Computed values

| formula | symmetry | case | functional | remark | result | expt. |
|---|---|---|---|---|---|---|
| monoclinic Na3Pu2S6U | C2/m, #12 | - | r²SCAN | - | 300 K effective density of valence-band states NV 4.2e+20 cm^-3; valence-band separation Ev1 − Ev2 within the VBM spin channel 0.01 eV; separation of the valence-band edges of the two spin channels 2.51 eV | - |
| Ti2PtNiSi2 | R3m | +1.2% uniaxial strain along [11-20] | WC | - | computed band-gap energy 0.87 eV | - |
| 1T-SnSe2 | P-3m1 | temperature: 600, bands: hse06, carriers: electrons, doping: 19 | strained cells' levels (r2SCAN, without spin-orbit coupling) | - | electron deformation potential 2.0 eV | - |
| MgHg2Cd2Se5 | I-4m2 | holes | r2SCAN with spin–orbit coupling | The undoped crystal's own electrons and holes change the coefficient by 10 μV/K or more up to 10¹⁸ per cm³ at 600 K and up to 10¹⁹ at 900 K, and the second set's often at heavier doping and lower temperature too. Those values, of which some even have their sign reversed, hang on the gap, and on giving electrons and holes the same relaxation time. r2SCAN usually makes a gap too narrow. HSE06 gives these bands a gap of 0.87 eV | thermopower at 600 K for a doping level of 1e+18 cm⁻³ 378 μV/K; thermopower at 600 K for a doping level of 1e+19 cm⁻³ 421 μV/K; thermopower at 600 K for a doping level of 1e+20 cm⁻³ 235 μV/K; thermopower at 600 K for a doping level of 1e+21 cm⁻³ 81 μV/K | - |
| Na3Yb2(BO3)3 | Amm2 | - | r²SCAN | - | electron density-of-states effective mass 19 mₑ; effective conduction band density of states (300 K) 2.1e+21 cm^-3; spacing of the two lowest conduction bands in the spin channel of the CBM 0.03 eV; effective hole mass 3.4 mₑ; hole density-of-states effective mass 3.6 mₑ; 300 K effective density of valence-band states NV 1.7e+20 cm^-3 | - |
| monoclinic CdInSbTe2Zn | Cc, #9 | - | r2SCAN+rVV10 | - | bulk modulus 45 GPa | - |
| 2H-NbTe2 | P63/mmc, #194 | sheet, 3L | rev-vdW-DF2 | - | energy of cleavage 0.47 J/m² | - |
| hexagonal BaNiO3 | P63mc, #186 | -1% (0001) biaxial strain | PBEsol | - | lattice parameter a 5.531 Å; unit-cell edge length c 4.804 Å; density 6.367 g/cm^3; ⟨dNN⟩ 2.047 Å; minimum distance from O to its nearest neighbors 1.865 Å; longest O bond length in the first coordination shell 1.868 Å | unstrained BaNiO3 (P63mc): a = 5.631, c = 4.808 Å (diffraction) |
| orthorhombic MoPtSi | Pnma, #62 | - | WC | - | mean density of states in a window of roughly ±0.4 eV centred on EF 0.659 states/eV per atom | - |
| Sr3Au2Ge2 | C2/m | - | r²SCAN | - | ε′(633 nm) 6.2; optical dielectric constant (imaginary part, 633 nm) 12 | - |
| monoclinic Ag2Cu2F7 | C2/m, #12 | - | r²SCAN | - | Cu–F nearest-neighbor distance 1.85 Å; Ag–F nearest-neighbor distance 2.21 Å | - |
| triclinic ordered GeS0.375Se0.625 | P1, #1 | neutral O_i center, simulation box of 32 atoms | HSE06 | - | computed largest gap near EF 1.611 eV; computed HOMO-LUMO energy gap ΔEHL 1.611 eV | - |
| CdS/HgCdS (68.75% Hg) heterojunction, strained to InP (001) | - | - | HSE06 with spin–orbit coupling | - | conduction-band edge of the second layer above that of the first layer -0.805 eV; valence-band edge of the first layer above that of the second layer -0.474 eV; computed band gap Eg of the first layer 2.092 eV; computed band gap Eg of the second layer 0.813 eV | - |
| orthorhombic LaPd10Sr | Pmmm, #47 | - | r²SCAN | - | number of electrons in occupied 5d states per La atom 1.8; lanthanum 5d band centre (filled states only, Fermi level at zero) -2.70 eV; number of electrons in occupied 4f states per La atom 0.2; lanthanum 4f band centre (filled states only, Fermi level at zero) -2.04 eV; number of electrons in occupied 4d states per Pd atom 9.3; palladium 4d band centre (filled states only, Fermi level at zero) -2.55 eV | - |
| trigonal GeSi3Sn2 | P3m1, #156 | - | HSE06 | - | mean density of states in a window of roughly ±0.4 eV centred on EF 0.109 states/eV per atom | - |
| tetragonal Au3InSn4Sr2 | P-4m2, #115 | - | r²SCAN | - | computed band-gap energy 0.00 eV | - |